crystal & symmetry & case & method & remark & result & experiment \\
\hline
K3NaW2O8 & C2/c & - & HSE & - & calculated minimum direct band gap 6.55 eV; calculated band gap with SOC 6.55 eV; calculated E$_g$^dir (with SOC) 6.55 eV & - \\
Rb$_3$GdMgHfO$_6$ & P$\bar{6}$c2, No. 188 & - & r2SCANh & - & calculated minimum direct band gap 5.02 eV; calculated band gap with SOC 4.99 eV; density 6.36 g/cm3; E$_{hull}$ (compound itself excluded from the hull) 77 meV per atom & - \\
P$_2$O$_5$ & C2/c, No. 15 & - & PBE0 & - & calculated minimum direct band gap 7.67 eV; density 3.57 g/cm3; E$_{hull}$ (compound itself excluded from the hull) 64 meV per atom & P2O5 (H-form, R3c): density 2.3 g/cm³ \\
K$_4$Fe$_4$(PO$_4$)$_5$ & Cc, No. 9 & - & HSE & - & calculated minimum direct band gap 1.20 eV & - \\
KLi$_3$GeO$_4$ & P$\bar{1}$, No. 2 & - & HSE & - & calculated minimum direct band gap 6.07 eV; calculated band gap with SOC 5.99 eV & - \\
orthorhombic perovskite NaMnF$_3$ & - & - & HSE & - & calculated minimum direct band gap 5.10 eV & - \\
CsRbCa$_2$Sb$_2$ & P4mm, No. 99 & - & r2SCAN+rVV10 & - & calculated minimum direct band gap 2.02 eV; calculated band gap with SOC 1.92 eV & - \\
YAlO$_3$ & Pnma, No. 62 & - & r²SCAN & - & calculated minimum direct band gap 6.27 eV & - \\
Na₂LiGaP₂ & Cmce & - & HSE & - & calculated minimum direct band gap 2.22 eV; calculated band gap with SOC 2.21 eV & - \\
CuH$_8$C$_{10}$O$_4$F$_6$ & P$\bar{1}$, No. 2 & - & HSE & - & calculated minimum direct band gap 3.87 eV & - \\
Ba$_3$Tb$_2$P$_4$S$_{16}$ & Pbcn, No. 60 & - & DFT-LDA & 4f levels left out & calculated minimum direct band gap 2.18 eV & - \\
RbNbO3 & R-3c & - & HSE & - & calculated minimum direct band gap 5.52 eV & - \\
Cu$_2$CdSiTe$_2$Se$_2$ & C2, No. 5 & - & r²SCAN & - & calculated minimum direct band gap 0.70 eV & - \\
Tl$_2$TeI$_6$ & P2$_1$/c, No. 14 & based on the r²SCAN-rVV10 crystal structure & G0W0@r2SCAN, plus r2SCAN's shift by spin-orbit coupling & - & calculated minimum direct band gap 2.29 eV & optical gap 1.47 eV (optical) \\
CuReO$_4$ & P3$_1$21, No. 152 & - & HSE & - & calculated minimum direct band gap 2.71 eV & - \\
C$_5$H$_5$Cl$_2$N$_3$ & Iba2, No. 45 & - & r2SCAN+rVV10 & - & calculated minimum direct band gap 3.04 eV & - \\